When NbHfCN [R3m] is calculated with PET-OMat-S (machine-learned potential), the lowest zone-centre optic mode frequency (negative when imaginary) is 126.7 cm-1. When Sc$_{2}$Pd [Fd$\bar{3}$m] is calculated with r2SCAN meta-GGA, the position of the reflectivity dip is 400 nm and the reflectance at the dip minimum is 41 %. We ran r2SCAN+rVV10 with HSE06 band edges on the SmSI (0001)/In$_{4}$Te$_{3}$ (100) interface (remark: 4f levels left out) and found that its valence-band offset (SmSI minus In$_{4}$Te$_{3}$) is -2.59 eV and its conduction-band offset (SmSI minus In$_{4}$Te$_{3}$) is 0.120 eV. We ran r2SCAN meta-GGA on Hf$_{2}$MoCo [P4/mmm] and found that its resistivity × MFP, worst axis is 13.6 ×10⁻¹⁶ Ω m². We ran DFT (PBEsol) on CuInBr$_{4}$ [I$\bar{4}$] and found that its E$_{form}$ is -0.8 eV atom⁻¹. When Mg$_{2}$NiTa$_{2}$O$_{8}$ [C2/c] is calculated with r2SCAN+U, the elastic stiffness C46 is 2.9 GPa. We ran DD-RSH-CAM on a silver monovacancy in Ag$_{2}$InBS$_{4}$ [I$\bar{4}$] (Wyckoff position 2c at (0, 0.5, 0.25)) and found that its transition level ε(-1/0) measured from the VBM is 0.11 eV and its transition level ε(-1/0) measured down from the CBM is 2.41 eV. When Ga$_{2}$Al$_{2}$BAs$_{5}$ [R3m] (+1% (10$\bar{1}$0) biaxial strain) is calculated with r2SCAN meta-GGA, the lowest zone-centre optic mode frequency (negative when imaginary) is 48.01 cm-1. We ran r2SCAN+rVV10 on TeS$_{7}$Br$_{2}$ [Pnma] and found that its ΔE$_{hull}$ is 0.0 meV/atom, its crystal binding energy relative to isolated atoms is 2.81 eV atom⁻¹, its crystal density is 3.04 g/cm³ and its formation energy E$_{f}$ calculated with spin–orbit coupling (SOC) is -0.103 eV atom⁻¹. We ran r2SCAN+rVV10 on C$_{16}$H$_{12}$ClNO$_{2}$S [Cc] and found that its nearest-neighbour bond length d(H–N) is 1.02 angstrom, its nearest-neighbour bond length d(C–H) is 1.08 angstrom, its nearest-neighbour bond length d(C–O) is 1.22 angstrom, its nearest-neighbour bond length d(C–N) is 1.33 angstrom, its first-neighbor distance r(C–C) is 1.37 angstrom and its nearest-neighbour bond length d(C–S) is 1.72 angstrom. We ran DFT (PBEsol) on GaAl$_{3}$P$_{3}$As [Amm2] (remark: doubtful) and found that its static dielectric constant κ is 11. We ran r2SCAN+rVV10 on Hf$_{3}$Si$_{2}$ (100) on TaO$_{2}$ (110) and found that its ideal work of separation is 3.30 J/m², its minimum interfacial distance is 2.09 angstrom and its Φ(Hf$_{3}$Si$_{2}$) − Φ(TaO$_{2}$) is -0.286 eV. We ran r2SCAN shifted to the HSE06 gap on Ba3O2(PO4) [Cm] and found that its refractive index n (λ → ∞) is 1.84, its optical permittivity ε$_{opt}$ is 3.39, its index of refraction at 589 nm is 2.11, its long-wavelength refractive-index anisotropy is 0.384, its refractive-index anisotropy at 589 nm is 0.975 and its direct absorption edge (α = 1 μm⁻¹) is 2.42 eV. When Li$_{4}$Y$_{5}$Tl$_{4}$ [I4/m] is calculated with r2SCAN meta-GGA, the total spin moment M$_{spin}$ with spin–orbit coupling (SOC) is 1.14 μB per formula unit. We ran PBE0 on the vacancy–calcium complex (V$_{\mathrm{O}}$–Ca$_{\mathrm{Al}}$) in α-Al$_{2}$O$_{3}$ [R$\bar{3}$c] (remark: at or just beyond a band edge in HSE06) and found that its transition level ε(-2/-1) measured from the VBM is 8.52 eV and its transition level ε(-2/-1) measured down from the CBM is 0.34 eV. We ran r2SCAN meta-GGA on Ti$_{2}$CoIr$_{2}$CuGa$_{2}$ [P$\bar{4}$m2] and found that its resistivity × MFP, worst axis is 14.6 ×10⁻¹⁶ Ω m². When AgCuCrF6 [C2/c] is calculated with r2SCAN+U, the principal component of the electric field gradient at the chromium site is -1.38 ×10²¹ V/m², the chromium electric field gradient (EFG) asymmetry parameter is 0.55, the abs(C$_{Q}$) for Cr is 5.02 MHz and the highest Cr NQR frequency is 2.63 MHz. When Cd4ZnTe5 [R3m] is calculated with r2SCAN meta-GGA, the r2SCAN band gap before spin-orbit correction is 1.19 eV. Measurements on Cd4ZnTe5 (alloy, F-43m) find a band gap of 1.57 eV (300 K, optical transmission cut-on). When 10H-SiC [P3m1] is calculated with r2SCAN meta-GGA, the elastic stiffness C11 is 525 GPa, the elastic stiffness C12 is 110 GPa, the elastic stiffness C13 is 51.6 GPa, the elastic stiffness C33 is 576 GPa, the elastic stiffness C44 is 173 GPa and the elastic stiffness C14 is -0.1 GPa. When La$_{3}$AgSiSe$_{7}$ [P6$_{3}$] is calculated with r2SCAN meta-GGA, the avg. Bader charge (Ag) is 0.15 e, the avg. Bader charge (La) is 1.88 e, the avg. Bader charge (Si) is 2.24 e and the avg. Bader charge (Se) is -1.15 e. We ran HSE06 hybrid DFT on Ba$_{3}$CoSb$_{2}$O$_{9}$ [P$\bar{3}$m1] and found that its theoretical minimum direct band gap is 1.53 eV and its theoretical E$_{gap}$ with SO coupling is 1.46 eV. When Co2NiPdN [P4/mmm] is calculated with r2SCAN meta-GGA, the unscreened Drude plasma energy is 2.87 eV, the solar absorptance of an opaque sample is 45 %, the VLT (10 nm film) is 27 %, the spectral width of the hyperbolic regime is 0.00 eV and the interband ε$_{2}$ averaged over 800–2500 nm is 34. We ran r2SCAN with HSE06 band edges on a Dy substitutional on Ag in AgSnO₅As [C2/c, monoclinic] (remark: further charges may be stable; 4f levels left out) and found that its transition level ε(+1/+2) measured from the VBM is 2.13 eV, its transition level ε(+1/+2) measured down from the CBM is 0.17 eV, its transition level ε(0/+1) measured from the VBM is 2.25 eV and its transition level ε(0/+1) measured down from the CBM is 0.04 eV. We ran a model fitted to full electron-phonon transport (PBEsol, on bands fitted to HSE06's) on MgGa$_{2}$SnN$_{4}$ [Pmn2$_{1}$] (carriers: electrons) and found that its maximum n-type power factor (direction-averaged, from a model fitted to full matrix elements) is 14 μW/(cm K²). When NbCoPt$_{6}$ [C2/m] is calculated with r2SCAN meta-GGA, the avg. Bader charge (Nb) is 1.73 e, the avg. Bader charge (Co) is 0.74 e and the avg. Bader charge (Pt) is -0.41 e. When electrons in YAgTe2 [P-421m] is calculated with HSE06 + SOC, the S at carrier concentration 1e+18 cm⁻³ and T = 600 K is -599 μV/K, the S at carrier concentration 1e+19 cm⁻³ and T = 600 K is -403 μV/K, the S at carrier concentration 1e+20 cm⁻³ and T = 600 K is -222 μV/K and the S at carrier concentration 1e+21 cm⁻³ and T = 600 K is -98 μV/K. We ran r2SCAN meta-GGA on Cu$_{2}$InBSe$_{4}$ [I$\bar{4}$] and found that its vibrational Helmholtz free energy at 50 K is 35 meV/atom, its vibrational Helmholtz free energy at 100 K is 31 meV/atom, its vibrational Helmholtz free energy at 200 K is 11 meV/atom, its vibrational Helmholtz free energy at 298 K is -20 meV/atom, its vibrational Helmholtz free energy at 600 K is -154 meV/atom and its vibrational Helmholtz free energy at 1000 K is -391 meV/atom. We ran r2SCAN+rVV10 on KMgAsSe3 [P21/m] and found that its E$_{form}$ is -0.9 eV atom⁻¹. We ran r2SCAN meta-GGA on Sr$_{3}$Mg$_{4}$Ag$_{4}$ [Immm] and found that its elastic stiffness C11 is 53.3 GPa, its elastic stiffness C12 is 38.6 GPa, its elastic stiffness C13 is 25.1 GPa, its elastic stiffness C22 is 56.3 GPa, its elastic stiffness C23 is 19.8 GPa and its elastic stiffness C33 is 65.3 GPa. We ran r2SCAN+rVV10 on EuPSe$_{3}$ [P2$_{1}$/c] (T/K = 300) and found that its lattice heat conductivity is 1.2 W m-1 K-1, its lattice thermal conductivity without isotope scattering is 1.2 W m-1 K-1, its lattice thermal conductivity at a grain size of 100 nm is 0.85 W m-1 K-1, its lattice thermal diffusivity is 0.79 mm²/s, its volumetric specific heat at constant volume is 1.48 MJ/(m³ K) and its heat-capacity-weighted relative anharmonic linewidth (% of phonon frequency) is 2.0. We ran r2SCAN meta-GGA on Ni$_{21}$Sn$_{2}$B$_{6}$ [Fm$\bar{3}$m] and found that its maximum atomic magnetic moment μ$_{max}$ is 0.63 Bohr magnetons, its μ_0M_s is 0.06 T, its abs((N_↑ − N_↓)/(N_↑ + N_↓)) at E$_{F}$ is 15 % and its lowest energy among non-FM spin configurations, referenced to FM is 24 meV per magnetic atom. We ran r2SCAN+rVV10 on Ag$_{3}$Cd$_{3}$Ga$_{4}$Te$_{10}$ [R32] and found that its E$_{form}$ is -0.3 eV atom⁻¹.